crystal, symmetry, case, functional, remark, result, measured
pseudocubic Si3P4, P-43m, at 600 K, r2SCAN, -, "lattice thermal conductivity 17 W/(m·K); isotopically pure lattice thermal conductivity 17 W/(m·K); κ_lat (grain size 100 nm) 11 W/(m·K); lattice thermal diffusivity 8.3 mm²/s; volumetric heat capacity at constant volume 2.09 MJ/(m³ K); anharmonic linewidth/frequency (heat-capacity-weighted, %) 0.85", -
Mg₂Au₃Al, Cmmm, -, r2SCAN, -, shear modulus G 33.3 GPa; Young's modulus 90.2 GPa; Poisson's ratio σ 0.35; D_calc 10.8 g cm⁻³; bulk modulus under hydrostatic loading 103 GPa; universal anisotropy index A^U 2.2, -
telluronevskite (Bi3TeSe2), P-3m1, -, r2SCAN+rVV10, -, N(E_F) 0.026 per eV per atom, -
YMoBO₆, P2₁, -, r2SCAN, -, D_calc 4.61 g cm⁻³; E_compound − E_competing phases 42 meV per atom; cohesive energy (E_coh) 6.44 eV per atom, -
huntite-type neodymium gallium borate, -, "point defect V_Ga, optimal growth conditions for forming the defect", r2SCAN with HSE06 band edges, -, defect formation enthalpy with the Fermi energy at midgap 2.23 eV, -
CuMnVO4, Cmcm, "gap: HSE06, wavelength: 589, thickness: 500", "r2SCAN+U with independent particles and HSE06's gap, at 589 nm", -, refractive index n at 589 nm (below the direct band gap) 2.67; birefringence at 589 nm (if below the direct band gap) 0.684, -
D022 HfGa3, I4/mmm, -, r2SCAN, -, ħω_p 5.6 eV; square root of the mean-square Fermi velocity 0.91 ×10⁶ m/s; logarithmic average phonon frequency ω_log 14 meV; Allen–Dynes root-mean-square phonon frequency ω_2 17 meV; λ⟨ω²⟩ 81 meV²; energy below which phonons contribute 50% of the EPC constant λ 15 meV, -
TbHg(100)/VN(100), -, -, r2SCAN+rVV10, -, W_sep 2.64 J m-2; closest atomic contact across the interface 2.28 Å; ΔΦ (film relative to the substrate) -0.261 eV, -
Hf₂IrPd, Fm3̄m, -, r2SCAN, -, N(E_F) 0.76 per eV per atom, -
CdGeTeO6, P-31m, -, HSE06, -, calculated energy gap 0.00 eV, -
LaNiO₄, P1̄, -, PBEsol, -, heat of formation -1.72 eV per atom, -
CuI (cuprous iodide), P3̄m1, -, HSE06, -, calculated smallest valence-to-conduction band separation at the same k-point 2.95 eV; calculated band-gap energy (incl. SOC) 2.64 eV; calculated smallest direct gap including spin–orbit coupling (SOC) 2.64 eV, "CuI (F-43m): band gap = 3.1 eV (approximate value), band gap = 3.12 eV"
TaI2Cl3, P-1, "I on Cl's site, site 2i at 0.1 0.78 0.61, in equilibrium with the phases into which the crystal would decompose", r2SCAN+rVV10 with HSE06 band edges, -, defect formation enthalpy with the Fermi energy at midgap 0.02 eV, -
SrAgSF, P4/nmm, electrons, HSE06+SOC, -, maximum S²σ/τ at room temperature 2.5 ×10¹⁰ W/(m K² s); maximum S²σ/τ at 600 K 6.7 ×10¹⁰ W/(m K² s); maximum S²σ/τ at 900 K 11 ×10¹⁰ W/(m K² s), -
KGeON, Pca2₁, -, r2SCAN, -, spontaneous electric polarisation (P_s) 34.5 μC/cm2; upper-bound estimate of the polarization reversal barrier E_b 158 meV per atom; potential-well depth of the polar phase (upper limit) 158 meV per atom; intrinsic coercive field E_c (upper bound) 99.4 MV/cm; E_nonpolar − E_polar 158 meV per atom, -
PbCd₃Si₂O₉, P2₁/c, -, r2SCAN, -, magnetization M 0.00 μB per atom, -
Co₁₅Ge₄Si₂₆, C2/m, "(001) face, slab: large", RPBE, -, DFT (RPBE) adsorption energy for H* -0.14 eV; DFT (RPBE) adsorption energy for S* -0.51 eV; RPBE adsorption energy difference E_ads(H) − E_ads(S) 0.38 eV, -
Cd₄BeS₅, I4̄, point defect Li_Cd, r2SCAN with HSE06 band edges, further charges may be stable, transition level ε(+1/−1) measured from the VBM 0.37 eV; transition level ε(+1/−1) measured down from the CBM 2.22 eV, -
Ra₄CeMn₃O₁₂, R3̄m, -, r2SCAN+U, -, heat of formation -2.74 eV per atom, -
Ti₂HfMoC₄, C2/m, -, v2-sregTM, -, DOS near E_F (about ±0.2 eV) 0.331 states/eV per atom, -
Co(PO₄)(OH), P1̄, -, r2SCAN+U shifted to the HSE06 gap, -, long-wavelength index of refraction 2.44; ion-clamped dielectric constant 5.93; refractive index at 589 nm 3.01; Δn(λ → ∞) 0.235; 589 nm birefringence 0.732; absorption threshold for vertical transitions at α = 1 μm⁻¹ 2.20 eV, -
La₂Ni₂Ag₃, C2/m, -, r2SCAN, -, stiffness coefficient c11 100 GPa; stiffness coefficient c12 65.1 GPa; stiffness coefficient c13 54.8 GPa; stiffness coefficient c22 103 GPa; stiffness coefficient c23 69.8 GPa; stiffness coefficient c33 109 GPa, -
SrPdO₃, Cmcm, -, r2SCAN, -, rms vibrational amplitude of strontium along a single axis at T = 0 K 0.037 Å; rms vibrational amplitude of palladium along a single axis at T = 0 K 0.029 Å; rms vibrational amplitude of oxygen along a single axis at T = 0 K 0.053 Å, -
Cs₂IrOCl₅, Cmcm, -, HSE06, -, magnetization M 0.22 μB per atom, -
La2ZnIrO6, P21/c, -, r2SCAN, -, Bader volume averaged over La sites 17.5 Å3; Bader volume averaged over Zn sites 8.3 Å3; Bader volume averaged over Ir sites 12.0 Å3; Bader volume averaged over O sites 11.8 Å3, -
Pb2ZnO2I2, C2/m, -, BEEF-vdW, -, calculated energy gap 2.48 eV, -
Y₂BiO₂, I4/mmm, -, MACE-MPA-0 (machine-learned potential), -, softest optical mode frequency at q = 0 (negative if unstable) 56.10 cm⁻¹, -
pre-perovskite lead titanium oxide, -, holes, r2SCAN+SOC, -, thermoelectric power at room temperature and a carrier density of 1e+18 cm⁻³ 534 uV/K; thermoelectric power at room temperature and a carrier density of 1e+19 cm⁻³ 338 uV/K; thermoelectric power at room temperature and a carrier density of 1e+20 cm⁻³ 167 uV/K; thermoelectric power at room temperature and a carrier density of 1e+21 cm⁻³ 104 uV/K, -
Mg14HfSb, Amm2, -, r2SCAN, -, Hf 5d orbital occupancy per atom 3.8; Hf 5d-band center vs. E_F (occupied states) -1.56 eV; Sb 5s orbital occupancy per atom 1.8; Sb 5s-band center vs. E_F (occupied states) -10.13 eV; Sb 5p orbital occupancy per atom 4.4; Sb 5p-band center vs. E_F (occupied states) -3.74 eV, -
ScAu3Al, C2/m, -, r2SCAN, -, main component V_zz of the EFG tensor at Sc -1.06 ×10²¹ V/m²; quadrupole asymmetry parameter for scandium 0.38; absolute value of eQV_zz/h at the scandium nucleus 5.64 MHz; Sc NQR frequency ν_NQR (highest line) 1.19 MHz; main component V_zz of the EFG tensor at Al -1.25 ×10²¹ V/m²; quadrupole asymmetry parameter for aluminum 0.46, -
HfP2Se6, R3, -, r2SCAN+rVV10, -, highest phonon frequency ω_max 504 cm⁻¹; phonon band center 191 cm⁻¹; Debye temperature Θ_D based on the mean phonon frequency ⟨ω⟩ 366 K; largest phonon DOS gap 122 cm⁻¹; zero-point energy (ZPE) 35.4 meV per atom; specific heat c_v at 298 K 0.285 kJ/(kg K), -
MgMn₂O(PO₄)₂, Pnma, -, r2SCAN+U, -, magnetisation μ_0M 0.58 T, -